DFT results

When Ta2NiRh (I4/mmm, no. 139) is calculated with DFT-r2SCAN, the size of the Ni NMR quadrupolar coupling C_Q is 5.81 MHz, the highest zero-field quadrupole resonance frequency of the Ni nuclei is 2.91 MHz, the principal EFG component V_zz at the Rh site is -2.94 ×10²¹ V/m² and the quadrupole asymmetry parameter for rhodium is 0.00.

We ran r²SCAN+rVV10 on Mo2SSe2Te (P3m1) (remark: without LO-TO splitting) and found that its ω_max(Γ) is 379 cm⁻¹.

We ran DFT-r2SCAN on Ti3V2N4 (C2/m, no. 12) and found that its G is 164 GPa, its elastic modulus (E) is 406 GPa, its lateral contraction ratio ν is 0.24, its mass density is 5.58 g/cm^3, its incompressibility K is 256 GPa and its universal anisotropy index A^U is 0.32.

We ran DFT-r2SCAN on BaSrAuSb (F-43m, no. 216) (remark: signs depend on the cell's orientation) and found that its NLO coefficient d14 is -63.4 pm/V.

We ran r²SCAN+rVV10 on Sr3TeSe2 (P-3m1) and found that its calculated direct gap E_g^dir is 2.72 eV and its calculated band gap with SOC is 1.88 eV.

We ran r²SCAN+U on the (1-20) surface of Mg8Ni3Mn2O13 (P1) and found that its surface energy is 1.03 J/m^2.

When MoCrIr6 (P4/mmm, no. 123) is calculated with DFT-r2SCAN, the cell volume per atom is 14.2 Å^3/atom.

We ran DFT-HSE06 on GaN (P4/nmm, no. 129) and found that its calculated direct gap E_g^dir is 2.35 eV. In experiments on GaN (wurtzite, P63mc), the band gap is 3.5 eV.

We ran DFT-r2SCAN on Ba2CePtO6 (Fm-3m) and found that its cell volume per atom is 15.0 Å^3/atom. As measured, it has a volume of 14.86 Å³/atom (diffraction).

We ran HSE06, on the structure from r²SCAN+rVV10 on Ag2SeO3 (P21/c, no. 14) and found that its ion-clamped dielectric constant from the HSE06 hybrid functional is 4.25.

When a chemically disordered alloy of AlRhO3 (R-3c, no. 167) is calculated with DFT-HSE06, the calculated band gap with SOC is 3.34 eV.

We ran r²SCAN+U on SrFe(PO4)F2 (P21/c, no. 14) and found that its maximum integrated spin magnetization within an atomic sphere is 4.06 Bohr magnetons and its energy difference E_non-AM − E_AM between the most stable non-altermagnetic and altermagnetic orders is -1.1 meV per magnetic atom.

When Sr2NiIr3Sb4 (P-4m2, no. 115) is calculated with DFT-r2SCAN, the ε_2^inter(0.5 eV) is 52, the ε_2^inter(0.75 eV) is 48, the ε_2^inter(1 eV) is 33, the ε_2^inter(1.25 eV) is 24, the ε_2^inter(1.5 eV) is 17 and the ε_2^inter(2 eV) is 9.4.

When La2NiPtP2 (P-6m2, no. 187) is calculated with DFT-r2SCAN, the Drude plasma energy is 2.8 eV, the Fermi-surface rms of the electron group velocity is 0.45 ×10⁶ m/s, the electronic density of states N(E_F) for both spin directions is 0.30 per eV per atom, the λ_e-ph is 0.29, the electron-phonon coupling parameter for transport is 0.29 and the phonon energy at 50% of the integrated transport EPC strength λ_tr is 14 meV.

We ran r²SCAN+U on TlV2(P2O7)2 (P-1) and found that its total spin magnetic moment with spin-orbit coupling is 3.00 μB per formula unit.

When LaAcO2Te (Cmcm, no. 63) is calculated with Meep, on r²SCAN+rVV10 with the gap of HSE06, the metalens zone efficiency at 532 nm is 67 %.

We ran DFT-r2SCAN on NiPd2Zn3 (P4/mmm, no. 123) and found that its spectral width of the hyperbolic regime is 0.00 eV and its average interband ε₂ between 800 and 2500 nm is 19.

When high-temperature hexagonal BaAl2O4 is calculated with DFT-r2SCAN, the compression modulus is 94 GPa.

We ran DFT-HSE06 on NaCu(CO3)2 (R-3, no. 148) and found that its calculated E_gap is 2.11 eV.

We ran r²SCAN+rVV10 with HSE06 band edges on a Sb-on-S antisite in Sb2S3 (C2/m, no. 12) (crystallographic site 4i, (x, y, z) = (0.43, 0, 0.15)) and found that its (1-/1+) transition level above the valence band is 1.26 eV and its (1-/1+) transition level below the conduction band is 0.50 eV.

When rutile SnO2 (P42/mnm, no. 136) is calculated with MS-B86bl, the cell volume per atom is 12.4 Å^3/atom. As measured, it has a volume of 11.92 Å³/atom (diffraction).

When Y4Mg3Ni2 (P2/m, no. 10) is calculated with DFT-r2SCAN (remark: metallic, and in good metals electrons carry most of the heat), the B/G ratio is 2.01, the speed of longitudinal sound waves is 4.43 km/s, the shear wave velocity is 2.42 km/s, the average speed of sound is 2.70 km/s, the Debye temp. is 279 K and the minimum lattice thermal conductivity is 0.62 W/(m·K).

When MgFe2PdO6 (R3, no. 146) (temperature: 300 K) is calculated with r²SCAN+U, the phonon thermal conductivity in the a direction inside one 100 nm grain is 7.1 W/(m·K), the lattice contribution to the thermal conductivity along b within one grain of size 100 nm is 7.1 W/(m·K) and the κ_L ∥ c (within one 100 nm grain) is 8.3 W/(m·K).

We ran DFT-HSE06 on Sr2HgAsSb (Cmc21, no. 36) (+0.5% (001) biaxial strain) and found that its first-shell Hg bond distance (max.) is 3.016 Å and its out-of-plane strain ε_⊥ for the (001) orientation is -0.400 %.